DFT results

| compound | space group | case | method | remark | result | observed |
|---|---|---|---|---|---|---|
| neighborite (sodium magnesium fluoride) | - | - | B3LYP | - | cell volume per atom 11.4 Å³ per atom | volume 11.20 Å³/atom (175 K, diffraction) |
| monoclinic Al$_{2}$Au$_{3}$Pd | C2/m | - | r²SCAN | - | interband contribution to ε$_{2}$ at 0.5 eV 96; interband contribution to ε$_{2}$ at 0.75 eV 65; interband contribution to ε$_{2}$ at 1 eV 38; interband contribution to ε$_{2}$ at 1.25 eV 27; interband contribution to ε$_{2}$ at 1.5 eV 19; interband contribution to ε$_{2}$ at 2 eV 13 | - |
| monoclinic Al$_{4}$AsPSb$_{2}$ | Cm | (010) facet, 4.1 Å film | HSEsol | - | theoretical band gap 2.32 eV | - |
| orthorhombic CdPb$_{3}$S$_{4}$ | Imma | - | vdW-DF-C09 | doubtful: it includes the strain energy of another functional's geometry | E$_{f}$ -0.78 eV atom⁻¹ | - |
| orthorhombic Mn$_{2}$PbSc$_{2}$Si | Imma | - | r2SCAN+rVV10 | - | D(E) averaged from about 0.4 eV below to about 0.4 eV above E$_{F}$ 0.560 states/eV per atom; near-E$_{F}$ spin polarization -31.04 %; maximum local spin moment 3.916 Bohr magnetons; energy of mixing ΔE$_{mix}$ (reference states: ScMnPb and ScMnSi, both in space group P4/nmm) 72.28 meV per atom | - |
| triclinic C$_{30}$H$_{32}$N$_{2}$O$_{2}$S$_{2}$Si$_{2}$ | P$\bar{1}$ | - | r2SCAN+rVV10 | - | principal EFG component V$_{zz}$ at the O site 17.2 ×10²¹ V/m²; EFG asymmetry (O) 0.65; absolute value of the nuclear quadrupole coupling constant of oxygen 10.7 MHz; highest ν$_{NQR}$(O) 2.99 MHz; principal EFG component V$_{zz}$ at the S site 16.3 ×10²¹ V/m²; EFG asymmetry (S) 0.59 | - |
| Mg5S4Te | I-4 | - | DD-RSH-CAM | - | theoretical E$_{g}$ (direct) 4.492 eV | - |
| orthorhombic CaLaNiZn | Amm2 | - | r²SCAN | - | unscreened free-electron (Drude) plasma energy 2.93 eV; lowest of the three principal unscreened plasma energies 2.85 eV; lowest plasmon energy 11.44 eV; −ε$_{1}$/ε$_{2}$ at 633 nm 0.39; solar-weighted absorptance of an optically thick sample 37 %; light transmittance τ$_{v}$ of a 10 nm layer 28 % | - |
| Ni(SO4)2 | C2/m | - | r2SCAN+U+rVV10 | - | absolute value of the nuclear quadrupole coupling constant of sulfur 7.57 MHz; highest ν$_{NQR}$(S) 3.80 MHz | - |
| fangite (AsS$_{4}$Tl$_{3}$) | - | - | B3LYP | it relaxed far from the starting structure | E$_{f}$ -0.40 eV atom⁻¹ | - |
| Cu2MgAsSe4 | I-42m | - | r²SCAN | - | CIELAB lightness 65; colour parameter a* -5; CIE b* 4; CIELAB chroma 6 | - |
| monoclinic zirconium dioxide | P2$_{1}$/c | defect pair of Zr-site La and Zr-site Ga (La$_{Zr}$–Ga$_{Zr}$) | HSE | - | binding energy (positive if bound) for Fermi level in the middle of the gap 0.29 eV; binding energy (positive if bound) for Fermi level at the conduction band minimum 0.29 eV | - |
| a-Ni$_{0.71}$Si$_{0.06}$P$_{0.23}$ | - | - | r²SCAN | a learned potential made the glass | harmonic lattice specific heat C$_{V}$ at 500 K 0.473 J/g·K; harmonic lattice specific heat C$_{V}$ at 600 K 0.479 J/g·K | - |
| tetragonal Ba$_{2}$CoN$_{2}$ | I4/mmm | - | r²SCAN | - | largest magnetic moment from the spin density integrated over an atomic sphere 2.04 Bohr magnetons | - |
| monoclinic Au$_{3}$Ga$_{2}$Zn$_{2}$ | C2/m | - | r²SCAN | - | principal EFG component V$_{zz}$ at the Zn site 3.79 ×10²¹ V/m²; EFG asymmetry (Zn) 0.89; absolute value of the nuclear quadrupole coupling constant of zinc 11.2 MHz; highest ν$_{NQR}$(Zn) 3.01 MHz; principal EFG component V$_{zz}$ at the Ga site -3.14 ×10²¹ V/m²; EFG asymmetry (Ga) 0.59 | - |
| monoclinic F$_{8}$GeZn$_{2}$ | C2/m | - | r²SCAN | - | mean Zn on-site force constant 160 N/m; mean Ge on-site force constant 585 N/m; mean F on-site force constant 149 N/m | - |
| tetragonal indium bismuthide | P4/mmm | at 4 GPa | PET-OMAD-S (machine-learned potential) | doubtful: it relaxed to a cell whose proportions differ from the given one's by over 8% | cell volume per atom 26.4 Å³ per atom | InBi (P4/nmm) at ambient pressure: volume 29.88 Å³/atom (diffraction) |
| W2Ir9Pt | P4/mmm | - | r²SCAN | - | CIELAB lightness 86; colour parameter a* -1; CIE b* 2; CIELAB chroma 2 | - |
| trigonal CoF$_{6}$NiZn | P$\bar{3}$1c | - | r2SCAN+U | - | compression modulus 114 GPa | - |
| amorphous In0.8Ti0.2O1.6 on GaN | - | - | r2SCAN with hybrid band edges | a learned potential made the glass | valence-band offset ΔE$_{v}$ (barrier for holes from GaN into In$_{0.8}$Ti$_{0.2}$O$_{1.6}$) 1.059 eV | - |
| LiPu4F10 | P-1 | - | r2SCAN+U | - | theoretical VBM-to-CBM gap of the insulating spin channel 7.18 eV | - |
| orthorhombic Co$_{2}$Ru | Immm | - | r2SCAN+rVV10 | - | D(E) averaged from about 0.4 eV below to about 0.4 eV above E$_{F}$ 1.300 states/eV per atom | - |
| trigonal Al$_{4}$As$_{3}$Sb | P3m1 | - | PET-OMat-S (machine-learned potential) | without LO-TO splitting | highest phonon wavenumber at q = 0 (without LO–TO splitting) 360 cm-1 | - |
| tetragonal La$_{4}$SrZn$_{5}$ | P4/mmm | - | r2SCAN+rVV10 | - | shear modulus 27 GPa; elastic modulus 67 GPa | - |
| monoclinic Ir$_{2}$Se$_{3}$Te$_{3}$ | P2$_{1}$ | - | r2SCAN+rVV10 | - | density ρ 9.13 g cm⁻³; decomposition energy ΔE$_{d}$ (compound minus competing phases) -12 meV per atom; atomization energy per atom 4.14 eV atom⁻¹ | - |
| triclinic I$_{2}$PdS$_{6}$ | P$\bar{1}$ | - | r2SCAN+rVV10 shifted to the HSE06 gap | - | theoretical onset–gap separation (E$_{onset}$ − E$_{gap}$) 0.34 eV; absorption threshold for vertical transitions at α = 10 μm⁻¹ 2.74 eV; direct-transition absorption coefficient α(589 nm) 2.9 per μm; ideal solar cell efficiency for a 0.5 μm thick absorber with direct absorption only 20.1 % | - |
| tetragonal Pd$_{4}$Sc$_{5}$Zn | P4/mmm | - | r²SCAN | - | energy width ΔE of the hyperbolic window 0.00 eV; average imaginary part of the interband relative permittivity (800–2500 nm) 17 | - |
| orthorhombic Ca$_{2}$Pd$_{4}$Sn$_{3}$ | Cmce | 119Sn Mössbauer spectrum | r²SCAN | - | site-averaged isomer shift δ$_{IS}$ (CaSnO$_{3}$ or SnO$_{2}$ reference) 1.79 mm/s | - |
| rhombohedral CrGaO$_{6}$V$_{2}$ | R3 | - | HSE | - | largest sphere-integrated Cr moment magnitude 2.40 Bohr magnetons; largest sphere-integrated V moment magnitude 1.54 Bohr magnetons | - |
| monoclinic BiLa$_{2}$NiO$_{6}$ | P2$_{1}$/c | - | r2SCAN+U | - | compression modulus 142 GPa | - |
| rhombohedral bismuth ferrite | R3c | - | r2SCANh | - | site-resolved spin magnetic moment of Fe 3.88 Bohr magnetons | ordered moment 3.7 μB (perovskite, for Fe, neutron diffraction) |
| ZrCoNiSi2 | I-4m2 | - | r²SCAN | - | silicon 3p occupation number per atom 3.1; band center ε_3p − E$_{F}$ of occupied Si states -4.15 eV | - |